With r2SCAN+rVV10, we obtain for K2PmScSe4 (P2/m) a mean atomic volume of 27.9 A^3/atom.

With r2SCAN, we obtain for Sr7TiN6 (Pbcn) a mean Bader effective charge QB of Sr of 1.38 e, a mean Bader effective charge QB of Ti of 1.88 e and a mean Bader effective charge QB of N of -1.93 e.

Calculations on Sc2Pt2GeSi3 (Cm) with r2SCAN yield a maximum ρλ over the transport axes of 29.9 ×10⁻¹⁶ Ω m².

Calculations on Nb3W2Mo2 (Fmmm) with PBEsol yield a D(E) averaged from about 0.4 eV below to about 0.4 eV above EF of 0.617 states/eV per atom.

Calculations on electrons as charge carriers in Y3AlC3 (Pmma) with HSE06 + spin-orbit coupling yield a S (300 K, doping 1e+18 cm⁻³) of 0 μV/K and a S (300 K, doping 1e+19 cm⁻³) of 0 μV/K.

With r2SCAN + spin-orbit coupling, we obtain for NbV5Sn2 (P-4m2) a m_orb(Nb) for M ∥ [1 −1 0] of -0.005 μ_B and a m_orb(Nb) for M ∥ [110] of -0.005 μ_B.

With r2SCAN, we obtain for La3AsO6 (Cmc2_1) an upper bound on the polarization switching barrier of 171 meV/atom, an upper limit on the depth of the polar energy well of 171 meV/atom, an intrinsic coercive field Ec (upper bound) of 130 MV/cm and an excess energy of the non-polar reference phase over the polar crystal of 171 meV/atom.

With r2SCAN, we obtain for CrFeSi (Cmmm) a mean atomic volume of 11.0 A^3/atom.

With r2SCAN+rVV10, we obtain for TlInGa2Cl8 (P-3) a calculated energy band gap of 3.96 eV.

With r2SCAN+rVV10, we obtain for I-4 Ni3P (110) grown on F-43m GaSb (110) (remark: this method failed a lab check: work of separation) a work of separation W_sep of 1.57 J/m².

Calculations on RbAgZrSe2S (P2_1/m) with r2SCAN+rVV10 yield an electron effective mass along [010] of 0.36 m_0, a conduction-band effective mass along the bc-plane normal of 1.3 m_0 and a me* along c of 3.2 m_0.

Calculations on AcPdGa (P-6m2) with r2SCAN yield an optical dielectric constant (real part, 633 nm) of -12 and an imaginary part of the dielectric constant at a wavelength of 633 nm of 11.

With r2SCAN+U, we obtain for FeSc2SnO6 (P1) a r.m.s. amplitude of vibration of iron parallel to the a axis at 298 K of 0.071 Å, an RMS atomic displacement (Fe, b axis, 298 K) of 0.072 Å, a u_rms of Fe along c at 298 K of 0.080 Å, a r.m.s. amplitude of vibration of scandium parallel to the a axis at 298 K of 0.065 Å, an RMS atomic displacement (Sc, b axis, 298 K) of 0.066 Å and a u_rms of Sc along c at 298 K of 0.070 Å.

With r2SCAN, we obtain for EuBi2O4Cl (P4/mmm) a mean Bader effective charge QB of Eu of 2.12 e, a mean Bader effective charge QB of Bi of 1.89 e, a mean Bader effective charge QB of O of -1.28 e and a mean Bader effective charge QB of Cl of -0.78 e.

With r2SCAN, we obtain for TlPO4 (thallium(III) phosphate) (Cmcm) an energy spacing of the two uppermost valence bands of 0.03 eV.

With r2SCAN+rVV10, we obtain for half-Heusler CaAuBi a mean atomic volume of 27.0 A^3/atom. Experiment gives it a volume of 26.80 Å³/atom (diffraction).